Computed values

At the WC level, rhombohedral LiLuSiCO6 [R3] shows a hole effective mass (harmonic mean over directions) of 2.304 m₀. At the DFT-r2SCAN level, Cs2Pb2O3 [R-3m] shows a hole effective mass (harmonic mean over directions) of 0.345 m₀. According to DFT-r2SCAN, Y2Ga4AlInN8 [Amm2] (remark: doubtful) has a hole effective mass (harmonic mean over directions) of 2.388 m₀. According to mBJ, monoclinic BaSrLaBiO6 [Cm] (remark: doubtful) has a hole effective mass (harmonic mean over directions) of 1.253 m₀. At the DFT-r2SCAN level, trigonal FrCu3S2 (francium copper sulfide) [P-3m1] shows a hole effective mass (harmonic mean over directions) of 0.712 m₀, a G_Hill of 8.27 GPa, a Hill-averaged Young's modulus of 22.15 GPa, a C11 of 40.47 GPa and a C12 of 18.00 GPa. According to AM05, HgMg4Se2Te3 [R3m] (+0.8% uniaxial strain along [11-20]) has a hole effective mass (harmonic mean over directions) of 0.281 m₀. At the DFT (LDA) level, PbB2O4 [Cccm] shows a hole effective mass (harmonic mean over directions) of 1.614 m₀. According to GLLB-SC, Ga4TeSeS2 [P3m1] (2 + 2 superlattice) has a hole effective mass (harmonic mean over directions) of 0.280 m₀. At the DFT (LDA) level, orthorhombic Ge2N2O [Cmc21] (-2% uniaxial strain along [010]) shows a hole effective mass (harmonic mean over directions) of 1.934 m₀, an energy relative to the unstrained structure of 2.427 meV per atom and a uniaxial normal stress (compression negative) of -2.939 GPa. According to r²SCAN+rVV10, triclinic Zr3Se3S2Te [P1] has a hole effective mass (harmonic mean over directions) of 0.340 m₀. At the MVS level, triclinic C18H12N4 [P-1] (at 2 GPa) shows a hole effective mass (harmonic mean over directions) of 0.622 m₀. At the DFT-PBEsol level, Cs2SbOCl5 [I4mm] (remark: doubtful) shows a hole effective mass (harmonic mean over directions) of 6.870 m₀. At the rVV10 level, rhombohedral CaSn2Br6 (calcium tin bromide) [R-3m] (remark: doubtful) shows a hole effective mass (harmonic mean over directions) of 2.000 m₀. At the MGGAC level, monoclinic Rb2InSbTe4 [P2/m] shows a hole effective mass (harmonic mean over directions) of 0.856 m₀. At the DFT-PBEsol level, Mg4SnS2Se3 [R-3m] shows a hole effective mass (harmonic mean over directions) of 0.736 m₀. At the DFT-PBEsol level, ilmenite CdSnO3 [R-3] (-1.2% uniaxial strain along [1-100]) (remark: doubtful) shows a hole effective mass (harmonic mean over directions) of 2.554 m₀. According to DFT-PBEsol, orthorhombic ordered Cs0.5Na0.5BiTi2O6 [Amm2] (-1% biaxial strain in the (001) plane) (remark: doubtful) has a hole effective mass (harmonic mean over directions) of 1.472 m₀. At the r²SCAN+rVV10 level, hexagonal WSe2 (tungsten selenide) [P-6m2] (at 0.5 GPa) shows a hole effective mass (harmonic mean over directions) of 0.893 m₀. When WSe2 (1H monolayer, P63/mmc) is measured, the hole mass is 0.4 m_e (monolayer, doped, scanning SET compressibility). At the r²SCAN+D4 level, monoclinic K2HSBr [P21/m] shows a hole effective mass (harmonic mean over directions) of 1.946 m₀. At the TASK level, monoclinic Ge2H2Cl4 [P21/c] (remark: doubtful) shows a hole effective mass (harmonic mean over directions) of 8.054 m₀. According to DFT-r2SCAN, rhombohedral TlVF6 (thallium vanadium fluoride) [R-3m] has a hole effective mass (harmonic mean over directions) of 1.180 m₀. According to r²SCAN+D3(BJ), monoclinic ordered In0.75Ga0.25Se0.5S0.5 [Cm] has a hole effective mass (harmonic mean over directions) of 0.428 m₀. At the MS-PBEl level, triclinic C24H16F4I2N2 [P-1] (+1.2% uniaxial strain along [010]) (remark: doubtful) shows a hole effective mass (harmonic mean over directions) of 3.109 m₀. According to r²SCAN+rVV10, monoclinic TlSrFCl2 [P21/m] (remark: doubtful) has a hole effective mass (harmonic mean over directions) of 2.483 m₀.